DFT results

A calcium vacancy defect (Vac_Ca) in triclinic CaSi2O5 (2i position, fractional coordinates 0.32, 0.96, 0.32) was studied in r2SCAN with HSE06 band edges, where its no-phonon line energy for electron trapping by the defect in charge state -1 equals 5.24 eV. IrSi on ZnTe(110) was studied in r2SCAN with HSE06 band edges (remark: this method failed a lab check: a barrier's change between two contacts on one III–V crystal; this method failed a lab check: a barrier's change between two nitrides or other such compounds on Si or Ge), where its Schottky barrier to the conduction band equals 1.14 eV and its Schottky barrier to the valence band equals 0.82 eV. Ra3TcO6 [C2/m] was studied in r²SCAN, where its Bader volume averaged over Ra sites equals 27.2 Å^3, its Bader volume averaged over Tc sites equals 9.0 Å^3 and its Bader volume averaged over O sites equals 14.7 Å^3. Y4RuRh2 [I4/mmm] was studied in r²SCAN, where its E_f equals -0.58 eV/atom. CaV3O8 [C2/m] was studied in r²SCAN (remark: the magnetic order is undecided), where its largest local moment equals 0.76 Bohr magnetons, its spontaneous magnetization equals 0.07 T and its energy by which FM order is favored over the best competing order equals 0.0 meV per magnetic atom. Within r2SCAN+U, inverse spinel NiGa2O4 [Imma] is found to have a shear modulus μ of 94 GPa and a Young's modulus (Y) of 245 GPa. triclinic Mg2B2O5 was studied in a hybrid's calculation of manganese's light (HSE06 ΔSCF on r2SCAN+U's structure, scaled to measurement), where its Mn²⁺ emission energy equals 1.961 eV. Within rVV10, InSbS3 [P3m1] is found to have an atomic volume of 24.4 A^3/atom. Ta2Mo2O11 [R-3m] was studied in HSE06, where its theoretical monolayer band gap equals 4.19 eV. Na2B2Se7 [C2/c] was studied in HSE06, where its electronic dielectric constant equals 5.25, its index of refraction (n) equals 2.29, its double refraction equals 0.583, its reflectivity below the band gap equals 0.154 and its high-frequency polarizability α∞ equals 37.0 Å³ per formula unit. Within r2SCAN+rVV10, Li2GeSe3 [Cmc21] is found to have an E_f of -0.87 eV/atom. Within SevenNet-l3i5 (machine-learned potential), Sr2PtH4 [I4/mmm] (biaxially strained by +1% in the (001) plane) is found to have an atomic volume of 15.2 A^3/atom. 2H-WS2 [P6_3/mmc] (biaxially strained by -1% in the (0001) plane) was studied in HSE06+D3(BJ), where its theoretical VBM–CBM gap equals 1.60 eV. In experiments on unstrained WS2 (2H, P63/mmc), the band gap is 1.35 eV. CdAg3 [Pm-3m] was studied in vdW-DF-cx, where its DOS within ~0.2 eV of EF equals 0.261 states/eV per atom, its average electron speed at the Fermi level equals 13.11 10⁵ m/s, its modulus of rigidity (Hill average) equals 31.64 GPa, its modulus of elasticity (Hill average) equals 86.21 GPa, its second-order elastic constant C11 equals 121.0 GPa and its second-order elastic constant C12 equals 95.86 GPa. Within r²SCAN, a neutral iron vacancy defect (Vac_Fe) in Fe3Ir2 [C2/m] is found to have a ΔM_tot per vacancy of 3.66 Bohr magnetons. Hg3AsSe4I [P6_3mc] was studied in r2SCAN and r2SCAN+rVV10, where its maximum polar-mode LO frequency ωLO equals 273 cm^-1. Within r²SCAN, NbRhGa2 [P4/mmm] is found to have a stiffness coefficient c11 of 291 GPa, a stiffness coefficient c12 of 114 GPa, a stiffness coefficient c13 of 148 GPa, a stiffness coefficient c33 of 236 GPa, a stiffness coefficient c44 of 106 GPa and a stiffness coefficient c66 of 46.4 GPa. Sn2GeSSe5 [P3m1] was studied in LDA, where its E_f equals -0.28 eV/atom. Ag2PtF6 [R-3] was studied in r2SCAN+rVV10, where its Ag phonon band center equals 82 cm^-1, its Pt phonon band center equals 190 cm^-1 and its F phonon band center equals 318 cm^-1. Within r2SCAN+rVV10, AgInGeTe4 [I-4] (at T = 600 K) is found to have a median free path of the heat carriers of 26 nm, a thermal-conductivity-weighted median phonon group velocity of 1.5 km s⁻¹ and a τ_median of heat-conducting phonons of 16 ps. RaHgBr4 [I41/amd] was studied in r2SCAN+rVV10, where its in-plane electron effective mass m*ab equals 0.41 m0 and its me* along c equals 0.26 m0. Ruddlesden–Popper SrLa2Fe2O7 [I4/mmm] was studied in r2SCAN+U, where its in-plane electron effective mass m*ab equals 13 m0 and its me* along c equals 9.5 m0. Mg2Sn2GeO8 [C2] was studied in HSE06, where its theoretical VBM–CBM gap equals 4.36 eV. The 119Sn Mössbauer spectrum of KMnSnCl5 [C2/c] was studied in r2SCAN+rVV10, where its isomer shift (IS) at the Sn site relative to CaSnO3 or SnO2 equals 4.37 mm/s, its Sn quadrupole splitting equals 0.70 mm/s, its principal component of the electric field gradient at the tin site equals -8.43 ×10²¹ V/m² and its asymmetry parameter η of the Sn EFG tensor equals 0.14.